{"formula": "alpha-MoSi2", "sg": "I4/mmm", "xc": "revPBE", "polycrystalline shear modulus G [GPa]": 177, "Young's modulus of a randomly oriented polycrystal [GPa]": 411, "Poisson coefficient ν in the isotropic approximation": 0.160, "single-crystal elastic constant C11 [GPa]": 386, "single-crystal elastic constant C12 [GPa]": 108, "single-crystal elastic constant C13 [GPa]": 85.9, "lab value": "shear modulus 162.9 GPa (tetragonal, 298 K, sample density 5.966 g/cm3, about 95% dense), Young's modulus 407 GPa (ceramic, sintered), Poisson's ratio 0.15 (single crystal, ultrasonic pulse echo at room temperature), C11 410 GPa (C11b, single crystal, 0 K values), C12 104.2 GPa, C13 83.8 GPa"}
{"formula": "filled skutterudite LaFe4Sb12", "xc": "RPBE", "polycrystalline shear modulus G [GPa]": 54.4, "Young's modulus of a randomly oriented polycrystal [GPa]": 133, "Poisson coefficient ν in the isotropic approximation": 0.223, "single-crystal elastic constant C11 [GPa]": 178, "single-crystal elastic constant C12 [GPa]": 31.3, "single-crystal elastic constant C13 [GPa]": 31.3, "lab value": "shear modulus 57 GPa (skutterudite, 298 K, 99% dense), Young's modulus 141 GPa (ultrasound and nanoindentation), Poisson's ratio 0.23 (skutterudite, 298 K, 99% dense)"}
{"formula": "hexagonal Be", "sg": "P63/mmc", "xc": "PBE0", "polycrystalline shear modulus G [GPa]": 166, "Young's modulus of a randomly oriented polycrystal [GPa]": 345, "Poisson coefficient ν in the isotropic approximation": 0.0408, "single-crystal elastic constant C11 [GPa]": 317, "single-crystal elastic constant C12 [GPa]": 33.7, "single-crystal elastic constant C13 [GPa]": 5.9, "lab value": "shear modulus 145 GPa (298 K), Young's modulus 290 GPa (hcp), Poisson's ratio 0.08, C11 292.3 GPa (hcp, single crystal, 298 K), C12 27 GPa (hexagonal, single crystal, 298 K, adiabatic), C13 14 GPa (hcp, single crystal, 298 K)"}
{"formula": "monoclinic CaSi2O5", "xc": "MS2", "polycrystalline shear modulus G [GPa]": 71.6, "Young's modulus of a randomly oriented polycrystal [GPa]": 189, "Poisson coefficient ν in the isotropic approximation": 0.322, "single-crystal elastic constant C11 [GPa]": 269, "single-crystal elastic constant C12 [GPa]": 89.1, "single-crystal elastic constant C13 [GPa]": 94.3}
{"formula": "hübnerite (MnWO4)", "xc": "vdW-DF2", "polycrystalline shear modulus G [GPa]": 46.7, "Young's modulus of a randomly oriented polycrystal [GPa]": 123, "Poisson coefficient ν in the isotropic approximation": 0.320, "single-crystal elastic constant C11 [GPa]": 172, "single-crystal elastic constant C12 [GPa]": 70.9, "single-crystal elastic constant C13 [GPa]": 89.3}
{"formula": "hexagonal LuMnO3", "sg": "P63cm", "xc": "PBE+U", "polycrystalline shear modulus G [GPa]": 72.4, "Young's modulus of a randomly oriented polycrystal [GPa]": 187, "Poisson coefficient ν in the isotropic approximation": 0.295, "single-crystal elastic constant C11 [GPa]": 212, "single-crystal elastic constant C12 [GPa]": 106, "single-crystal elastic constant C13 [GPa]": 112}
{"formula": "zinc-blende BP", "sg": "F-43m", "xc": "r2SCAN+rVV10", "polycrystalline shear modulus G [GPa]": 174, "Young's modulus of a randomly oriented polycrystal [GPa]": 390, "Poisson coefficient ν in the isotropic approximation": 0.121, "single-crystal elastic constant C11 [GPa]": 362, "single-crystal elastic constant C12 [GPa]": 75.8, "single-crystal elastic constant C13 [GPa]": 75.8, "lab value": "shear modulus 136 GPa, Young's modulus 362 GPa (polycrystal, nanoindentation), Poisson's ratio 0.15 (polycrystal, derived from nanoindentation modulus and X-ray bulk modulus), C11 315 GPa (293 K), C12 100 GPa (zincblende, 298 K, Brillouin scattering)"}